Simulation summary

NbW<sub>2</sub>(100) surface (Cmmm), 9.5 Å film
functional: SOGGA
theoretical band gap: 0.00 eV

PbSi5C6 (Pmm2)
functional: GFN1-xTB (tight binding)
theoretical band gap: 1.70 eV

Sr<sub>5</sub>SnS<sub>6</sub> (C2/m)
functional: HSE
theoretical band gap: 2.79 eV

Rb<sub>2</sub>ZrSi<sub>2</sub>O<sub>7</sub> (P2<sub>1</sub>/m)
functional: HSE
theoretical band gap: 6.28 eV

Zr<sub>12</sub>Co<sub>6</sub>Bi (Im-3)
functional: r²SCAN
theoretical band gap: 0.00 eV

Zr<sub>3</sub>TiN<sub>4</sub> (I4/mmm)
functional: DFT-LDA
theoretical band gap: 0.00 eV

Tl2Ti(BO3)2 (R-3m)
functional: HSE
theoretical band gap: 3.77 eV

rhombohedral BaTiO<sub>3</sub>, +3% biaxial strain in the (10-10) plane
functional: RS-DDH
theoretical band gap: 4.17 eV
experiment: unstrained BaTiO3 (P4mm): band gap = 3.2 eV

β-InSe
functional: B3LYP
theoretical band gap: 1.53 eV
experiment: band gap = 1.34 eV (12 K, photoluminescence)

Mo<sub>3</sub>S<sub>2</sub>Se<sub>4</sub> (Cm), +2.25% biaxial strain in the (001) plane
functional: HSE06+D3(BJ)
theoretical band gap: 1.39 eV

BiSc<sub>3</sub>O<sub>6</sub> (R-3)
functional: TASK
theoretical band gap: 3.99 eV

BaErAgSe3 (Cmcm)
functional: HSE
remark: 4f levels left out
theoretical band gap: 2.03 eV

Sc<sub>8</sub>Ga<sub>7</sub>IrF<sub>48</sub> (R-3), no spin
functional: r2SCAN+U
theoretical band gap: 3.06 eV

CsPdC<sub>2</sub>N<sub>2</sub>Br (I4/mmm)
functional: DFT-LDA
remark: doubtful: it relaxed to a cell whose proportions differ from the given one's by over 8%
theoretical band gap: 0.65 eV

La2Mn2O3Se2 (I4/mmm)
functional: HSE
theoretical band gap: 2.54 eV
experiment: optical gap = 1.38 eV (powder, absorption onset)

Ca5Te4Se (Immm)
functional: HSE
theoretical band gap: 2.29 eV